First-principles data

BaNbS3 (P63/mmc) by HSE → computed E_gap 0.0 eV
TiPt2Cu (P4/mmm), (110) surface, 6.8 Å film by r²SCAN+SOC → computed E_gap 0.0 eV
trigonal HgBiLiF6 (P-31c, no. 163) by HSE → computed E_gap 4.3 eV
Ra(BF4)2 (C2/m) by HSE → computed E_gap 10.4 eV
tetragonal PdRu4Y5 (P4/mmm, no. 123) by r²SCAN → computed E_gap 0.0 eV
orthorhombic Nd4GeO8 (Pnma, no. 62) by HSE (remark: 4f levels left out) → computed E_gap 5.1 eV
monoclinic TeS2 (C2, no. 5) by TASK → computed E_gap 1.8 eV
c-BAs by HSE → computed E_gap 1.8 eV; vs experiment: band gap = 1.82 eV (cubic (zinc blende), single crystal, 300 K, UV-visible absorption)
tetragonal AlMgBa (I4/mmm, no. 139), ε_[110] = -1%, uniaxial by TM → computed E_gap 0.0 eV
NbSnPt2S8 (C2/m) by HSE → computed E_gap 0.0 eV
In2Si2TeS5, sheet by PBEsol+D3(BJ) → computed E_gap 1.6 eV
orthorhombic PtIrZr2Si2 (Pmn2_1, no. 31), (0 1 0) surface plane, 13.1 Å thick by GGA-PBEsol → computed E_gap 0.0 eV